Computed values

We ran HSE06@PBE on BAlP2 (P-4m2) and found that its calculated energy band gap is 1.30 eV.
When a sheet of InGaSSe (two layers, turned 180°, S over Se) is calculated with HSE06@PBE, the calculated energy band gap is 2.10 eV.
When Mn2S6O21 (R3) is calculated with r2SCAN, the calculated energy band gap is 1.40 eV.
When rock-salt BaSe (-1% isotropic strain within the (001) plane) is calculated with HSE06@PBE, the calculated energy band gap is 2.66 eV. Experimentally, unstrained BaSe (NaCl type, Fm-3m) has a band gap of 3.42 eV (single crystal, 2 K, indirect, X conduction band to Γ valence band).
When YOCl (R-3m) is calculated with GW (G0W0@r2SCAN), the calculated energy band gap is 6.74 eV.
We ran PBE on rhombohedral KNbO3 and found that its calculated energy band gap is 2.45 eV.
We ran PBEsol on LiCa2PtN2 (Pmmm) and found that its calculated energy band gap is 0.00 eV.
We ran HSE06 on Li3AgC4 (R32) and found that its calculated energy band gap is 3.82 eV.
When antiperovskite Li3HSe is calculated with r2SCAN+rVV10, the calculated energy band gap is 4.24 eV.
When CuCd2InSe4 (I-42m) is calculated with HSE06, the calculated energy band gap is 1.04 eV. In the lab, CuCd2InSe4 (alloy, F-43m) shows a band gap of 1.05 eV.
When CuFeO3 (Imm2) is calculated with r2SCAN, the calculated energy band gap is 0.00 eV.
When NiCuAl2 (P4/mmm) is calculated with revPBE, the calculated energy band gap is 0.00 eV.
We ran HSE06 on ArK2Te (Fm-3m) and found that its calculated energy band gap is 3.46 eV.
We ran PBE on AlGaF6 (R-3) and found that its calculated energy band gap is 5.76 eV.
When zinc-blende BAs (+2.4% isotropic strain within the (110) plane) is calculated with PBEsol, the calculated energy band gap is 0.90 eV. Experiment gives unstrained BAs (zincblende, F-43m) a band gap of 1.82 eV.
When tetragonal LiBO2 is calculated with DD-r2SCANH, the calculated energy band gap is 11.44 eV. Measurements on LiBO2 (P21/c) find an optical gap of 7.56 eV (vacuum-UV transmission cutoff).